Simulation summary

## Fr2ScAgCl6 (Fm-3m, #225)
DFT-PBEsol results
static permittivity: 9.7

## Sr2DyMoO6 (P21/c, #14)
r²SCAN+U and HSE06 results
static permittivity: 27.2

## Bi12TiO20 (I23)
DFT (r2SCAN) results
static permittivity: 41.6
expt.: static permittivity = 47.9 (295 K)

## Ca3Te2Se (Immm)
r²SCAN and r²SCAN+rVV10 results
static permittivity: 11.7

## BeZn2CdSe4 (P-42m, #111)
DFT (r2SCAN) results
static permittivity: 9.4

## Nd3CuSiS7 (P63, #173)
DFT (r2SCAN) results
static permittivity: 14.4

## LiFeSi2O6 (C2/c, #15)
r²SCAN+U and HSE06 results
static permittivity: 9.4

## Ag2Cu2TiS4 (I-42m, #121)
DFT (r2SCAN) results
static permittivity: 8.8